{"formula": "alpha-barium dichromate", "xc": "r²SCAN", "effective mass of electrons at an angle of 5° to the normal of the (100) plane [mₑ]": 7.2, "effective mass of electrons along the crystallographic b axis [mₑ]": 11, "conduction-band effective mass at 5° from the c axis [mₑ]": 13}
{"formula": "MgZn₂O₃", "sg": "P3̄m1", "case": "holes", "xc": "HSE06 + SOC", "thermoelectric power (TEP) at 600 K with doping of 1e+18 per cubic centimetre [uV/K]": 847, "thermoelectric power (TEP) at 600 K with doping of 1e+19 per cubic centimetre [uV/K]": 649, "thermoelectric power (TEP) at 600 K with doping of 1e+20 per cubic centimetre [uV/K]": 452, "thermoelectric power (TEP) at 600 K with doping of 1e+21 per cubic centimetre [uV/K]": 267}
{"formula": "YCo₃C", "sg": "Pm3̄m", "xc": "r²SCAN", "G [GPa]": 74.2, "E [GPa]": 192, "lateral contraction ratio ν": 0.30, "density ρ [g/cc]": 7.46, "bulk modulus [GPa]": 156, "universal elastic anisotropy (A_U)": 0.63}
{"formula": "La5Zr2S12", "sg": "C2/m", "xc": "r2SCAN+rVV10", "La 5d PDOS per atom integrated over occupied states": 1.7, "La 4f PDOS per atom integrated over occupied states": 0.2, "centre of gravity of the occupied La 4f states with respect to the Fermi energy [eV]": -0.98, "Zr 4d PDOS per atom integrated over occupied states": 2.6, "S 3p PDOS per atom integrated over occupied states": 4.7, "centre of gravity of the occupied S 3p states with respect to the Fermi energy [eV]": -1.57}
{"formula": "ZrPtGe", "sg": "Pnma", "case": "single iridium impurity atom", "xc": "r²SCAN", "remark": "it replaces Pt", "enthalpy of solution at saturation [eV]": 0.05, "relaxation volume ΔV_rel [Å³ per solute atom]": -1.1}
{"formula": "Li₄Ba₂SrCaP₄", "sg": "C2/m", "case": "+1.5% uniaxial strain along [100], other dimensions held", "xc": "GGA-PBEsol", "hole eff. mass (directional harmonic avg.) [mₑ]": 0.224, "E_strained − E_unstrained [meV/atom]": 1.038, "applied uniaxial stress (σ > 0 for tension) [GPa]": 1.045}
{"formula": "WNiPt₂", "sg": "Pmmm", "xc": "r²SCAN", "CIELAB lightness L*": 84, "CIELAB red-green coordinate a*": 0.00, "colour coordinate b*": -2, "C* (CIELAB color)": 2}
{"formula": "La₅Co₃", "sg": "P1̄", "xc": "r²SCAN", "NN Co–Co separation [angstrom]": 2.27, "shortest La–Co distance [angstrom]": 2.39}
{"formula": "Sc₂(SeO₃)₃·3H₂O", "sg": "R3c", "xc": "r²SCAN", "remark": "signs depend on the cell's orientation", "electronic contribution to the electro-optic coefficient r33 [pm/V]": 1.21, "electronic contribution to the electro-optic coefficient r13 [pm/V]": -0.36, "electronic contribution to the electro-optic coefficient r51 [pm/V]": -0.35, "electronic contribution to the electro-optic coefficient r22 [pm/V]": 0.10}
{"formula": "KHfCl₃", "sg": "P6₃/mmc", "xc": "PET-OMat-S (machine-learned potential)", "E_f [eV atom⁻¹]": -1.64}
{"formula": "α-sodium vanadium oxyphosphate", "xc": "r2SCAN+U and HSE06", "low-frequency dielectric constant": 11.1}
{"formula": "V₅Cr₄Fe", "sg": "P4/mmm", "xc": "r²SCAN", "real part of the dielectric function at 633 nm": 14, "Im(ε) at 633 nm": 23}
{"formula": "Ti₃MoN₄", "sg": "Pm3̄m", "xc": "r²SCAN", "Ti 3d contribution to N(E_F) in states per eV per Ti atom": 0.68, "Mo 4d contribution to N(E_F) in states per eV per Mo atom": 1.59, "N 2p contribution to N(E_F) in states per eV per N atom": 0.18}
{"formula": "C₁₂H₃₂CuF₂N₄O₄", "sg": "P1̄", "xc": "r2SCAN+rVV10", "E_f [eV atom⁻¹]": -0.46}
{"formula": "Heusler Co₂TiSi", "xc": "revPBE+D3", "E_f [eV atom⁻¹]": -0.81, "experiment": "formation enthalpy = -245 kJ/mol (at 298 K, by direct synthesis calorimetry)"}
{"formula": "silver gallium disulfide", "sg": "R3̄m", "case": "+2.25% shear strain between [11-20] and [1-100]", "xc": "GGA-PBEsol", "CBM effective mass [mₑ]": 0.30}
{"formula": "1T-zirconium(IV) selenide", "sg": "P3̄m1", "case": "H interstitial (Hᵢ), in the growth that favours it most", "xc": "r2SCAN+rVV10 with HSE06 band edges", "charge-state +1 formation energy (E_F at the VB maximum) [eV]": 0.80, "charge-state -1 formation energy (E_F at the VB maximum) [eV]": 2.33}
{"formula": "CeVF₆", "sg": "C2/m", "xc": "r2SCAN+U shifted to the HSE06 gap", "zero-frequency electronic refractive index": 1.44, "ion-clamped dielectric constant": 2.08, "589 nm refractive index": 1.45, "Δn(λ → ∞)": 0.005, "birefringence at a wavelength of 589 nm": 0.005, "Abbe number": 60}
{"formula": "RbTlS(110) slab", "sg": "C2/m", "case": "16.8 Å film", "xc": "HISS", "calculated min. direct gap [eV]": 2.091}
{"formula": "NiCu₂Sn₃", "sg": "Cmmm", "xc": "r²SCAN", "E_f [eV atom⁻¹]": 0.02}
{"formula": "BiScIn₂O₆", "sg": "R3", "case": "at 300 K", "xc": "r²SCAN", "median phonon MFP for thermal transport [nm]": 69, "median group velocity of heat-carrying phonons [km/s]": 2.6, "τ_median of heat-conducting phonons [ps]": 22}
{"formula": "VMo₂Rh₃", "sg": "Cmmm", "xc": "r²SCAN", "average net Bader charge per V atom [e]": 1.07, "average net Bader charge per Mo atom [e]": 0.64, "average net Bader charge per Rh atom [e]": -0.78}
{"formula": "MgZnSe₂", "sg": "R3m", "case": "Se antisite on the Zn site (SeZn)", "xc": "r2SCAN+rVV10 with HSE06 band edges", "0–0 transition energy for hole capture starting from charge state -1 [eV]": 1.90, "reorganisation energy λ for hole capture by a centre of charge -1 [eV]": 0.81, "mean phonon energy E_ph for capture of a hole by the -1 charge state [meV]": 14, "lower-bound estimate of the Huang–Rhys parameter S for hole trapping in charge state -1": 57.2, "classical nonradiative hole-trapping barrier (defect charge -1 before capture) [eV]": 0.36, "vertical emission energy for radiative hole capture by the -1 state [eV]": 1.09}
{"formula": "Fd-3m PrPt2(111) on P-3m1 BaMg2Sb2(10-11), fit 2", "xc": "r2SCAN+rVV10", "remark": "this method failed a lab check: work of separation", "interface separation energy [J m-2]": 1.64}
{"formula": "β-PtO2", "sg": "Pnnm", "case": "interstitial Cu, in equilibrium with the phases into which the crystal would decompose", "xc": "r2SCAN with HSE06 band edges", "formation energy with the Fermi level at midgap [eV]": 3.41}
{"formula": "Ru(0001) covered by Mg(OH)₂(0001)", "xc": "r2SCAN+rVV10", "remark": "an idealized interface; this method failed its lab check", "relaxed-ion A/C of the interface [m²/F]": -7.1, "relaxed-ion EOT penalty [angstrom]": -2.4}
{"formula": "rhombohedral germanium(II) telluride", "case": "Te monovacancy (VTe), in the growth that favours it most", "xc": "r2SCAN+rVV10 with HSE06 band edges", "charge-state +2 formation energy (E_F at the VB maximum) [eV]": 1.76, "charge-state +1 formation energy (E_F at the VB maximum) [eV]": 2.27, "charge-state 0 formation energy (E_F at the VB maximum) [eV]": 2.46}
{"formula": "Mn₃VS₆", "sg": "R3", "xc": "HSE", "calculated bandgap E_g for a single spin orientation [eV]": 2.52}
{"formula": "AcCuTeO₆", "sg": "P312", "case": "+3.6% shear strain between [11-20] and [0001]", "xc": "GGA-PBEsol", "calculated band gap [eV]": 0.36}
{"formula": "thorium tellurite", "sg": "P2₁/c", "xc": "r2SCAN+rVV10", "K_0 [GPa]": 46}
{"formula": "C₈H₈ClN₃S", "sg": "P1̄", "xc": "r2SCAN+rVV10", "E_hull [meV/atom]": 273, "cohesive energy per atom [eV atom⁻¹]": 4.75, "density ρ [g/cc]": 1.57}
{"formula": "LaHICl", "sg": "P6₃mc", "xc": "r2SCAN+rVV10", "298 K rms displacement ⟨u_c²⟩^(1/2) of chlorine atoms [angstrom]": 0.123, "u_rms,⊥c(Cl, 298 K) [angstrom]": 0.123}